Simulation summary

Bi3GaS6 (space group Cmc21) by r²SCAN and r²SCAN+rVV10 → largest linear electro-optic coefficient 10.2 pm/V, (n³r)_max 363 pm/V, max. EO figure of merit n³r/εr (εr parallel to the field) 5.81 pm/V
vanadyl molybdate (VMoO5) (space group P4/n), O 1s photoelectron line by r²SCAN+U → binding energy relative to the valence band maximum 529.42 eV
CuIn2AsTe2 (space group I-4m2), at 300 K by r²SCAN+rVV10 → wavenumber below which vibrational modes carry 50% of the heat current 34 cm^-1, wavenumber below which vibrational modes carry 90% of the heat current 72 cm^-1
Pt6CuGa (space group P4/mmm) by r²SCAN → L* (CIELAB colour) 84, CIELAB a* -1, CIELAB b* 4, chroma in the CIE L*a*b* colour space 4
BiS2 (space group C2/m) by HSE06+D3 (remark: doubtful) → electron effective mass m* 0.28 m_e
Y4IrAg3 (space group R-3m) by r²SCAN → electronic density of states at the Fermi level N(EF) 0.69 per eV per atom
In6PAs5 (space group C222) by PET-MAD-S 1.6 (machine-learned potential) → lowest zone-center optical phonon frequency (negative if imaginary) 51.77 cm^-1
A15 Cr3Ga by GGA-PBE → cell volume per atom 12.1 A^3/atom; vs lab value: volume 12.58 Å³/atom (diffraction)